First-principles data

With r2SCAN, we obtain for SrMg4 (I4/m) a real part of the dielectric function at 633 nm of -21 and an imaginary part of the relative permittivity at 633 nm of 12.

Calculations on rhombohedral TlBiMn2O6 (#146) with r2SCAN+U yield a density of states effective mass for electrons of 0.77 m_0, an electron effective density of states (Nc) at 300 K of 1.7e+19 cm^-3, a separation between the lowest conduction band and the next one of the same spin of 1.36 eV, an opposite-spin CB edge relative to the overall CB minimum of 0.03 eV, a hole effective mass mp* of 0.56 m_0 and a mdh* of 1.7 m_0.

Calculations on orthorhombic SrAl2S4 (#66) with HSE06 yield a high-frequency relative permittivity of 4.16, an index of refraction (n) of 2.04, a birefringence magnitude of 0.103, an optical reflectivity at photon energies below Eg of 0.117 and an electronic polarisability of 20.3 Å³ per formula unit.

With HSE06, we obtain for orthorhombic K2LiAsO4 (#61) a calculated direct band gap of 5.45 eV.

With r2SCAN, we obtain for monoclinic VWMo (#8) a DOS at EF with SOC of 0.50 per eV per atom.

With r2SCAN and r2SCAN+rVV10, we obtain for orthorhombic ZnCl2 a static εr of 5.2.

With r2SCAN, we obtain for tetragonal BaRhPdSn2 (#129) a plasma frequency ωp of 4.0 eV, an rms electron speed at EF of 0.58 ×10⁶ m/s, an ω_log of 9.6 meV, a coupling-weighted RMS phonon energy of 12 meV, a λ⟨(ħω)²⟩ of 48 meV² and a phonon energy at which the cumulative electron-phonon coupling λ(ω) reaches half its total of 9.4 meV.

Calculations on monoclinic Ag2CdSiTeS3 (#8) with r2SCAN (remark: signs depend on the cell's orientation) yield a SHG coefficient d31 of 24.2 pm/V, a SHG coefficient d13 of 14.7 pm/V, a SHG coefficient d11 of 9.21 pm/V, a SHG coefficient d33 of 9.01 pm/V, a SHG coefficient d12 of 3.62 pm/V and a SHG coefficient d32 of 3.07 pm/V.

With MACE-MPA-0 (machine-learned potential), we obtain for tetragonal Ta8Ge3C (#89) a lowest optical-branch frequency at the BZ center (negative for an imaginary mode) of 72.00 cm^-1.

Calculations on CuAu-type InCuS2 with optB88-vdW yield a volume of 22.1 Å^3/atom. Experiment gives InCuS2 (I-42d) a volume of 21.20 Å³/atom (diffraction).

Calculations on monoclinic AcLuO2Se (#12) with PBEsol yield a Hill shear modulus of 51.18 GPa, a polycrystalline Young's modulus (Hill) of 131.5 GPa, an ω_max(Γ) of the simulation cell of 504.4 cm^-1, an enthalpy of mixing ΔH_mix from the P-3m1 end members Ac2O2Se and Lu2O2Se of 62.98 meV atom⁻¹, a νH of 0.285 and a polycrystalline longitudinal sound velocity of 4.358 km/s.

Calculations on tetragonal NiRhSi (#129) with r2SCAN yield a CIE L* of 74, an a* (CIELAB colour) of 0.00, a CIELAB b* (+ yellow, − blue) of 2 and a chroma C* of 2.